formula & space group & system & theory & remark & result & lab value \\
\hline
tetragonal perovskite barium metatitanate & - & - & GW (G0W0@PBE) & - & theoretical electronic band gap 3.30 eV & band gap 3.2 eV (undoped) \\
W2Se3Te & - & nanosheet & PBE & doubtful & ionization energy 4.79 eV & - \\
monoclinic YBr3(ClO2)2 & #12 & - & r2SCAN+rVV10 & - & calculated density 3.23 g/cm3; E_hull (compound itself excluded from the hull) 291 meV atom⁻¹; E_coh 3.09 eV atom⁻¹ & - \\
tetragonal GaAlP2 & #115 & - & PBEsol & - & hole effective mass mh* harmonically averaged over directions 0.274 m_0; isotropic shear modulus μ (Hill approximation) 49.21 GPa; polycrystalline Young's modulus (Hill) 123.9 GPa; elastic modulus C11 160.7 GPa; elastic modulus C12 33.45 GPa & - \\
zinc blende aluminium arsenide & #216 & -0.8% equibiaxial strain in (111) & GFN1-xTB (tight binding) & - & atomic volume 21.5 Å³/atom & unstrained AlAs (F-43m): volume 22.67 Å³/atom (diffraction) \\
monoclinic Pb2Au4SeS3 & #5 & - & r2SCAN+rVV10 & - & atomic volume 24.3 Å³/atom & - \\
jeppeite (K2Ti6O13) & C2/m & - & r2SCAN & - & theoretical electronic band gap 3.29 eV & band gap 3.5 eV (powder) \\
Y2PdAl & Fm-3m & - & r2SCAN & - & atomic volume 22.9 Å³/atom & - \\
tetragonal PdIn3 & #123 & - & r2SCAN, for the best-conducting or the mean polarisation & - & lowest plasmon energy (best-conducting or mean polarization) 11.62 eV & - \\
rhombohedral CuMn3Se4 & #160 & - & r2SCAN & - & total magnetic moment per atom 0.50 μB/atom & - \\
rhombohedral InGa3AsSb3 & #160 & - & PBE & - & lattice parameter along the a axis 8.765 Å; c-axis length 10.76 Å; calculated density 5.317 g/cm3; mean nearest-neighbour (NN) spacing 2.624 Å & - \\
tetragonal BaPt2Ge2 & #129 & - & r2SCAN+rVV10, from the optical spectrum & - & plasma frequency of the Drude term 4.51 eV & - \\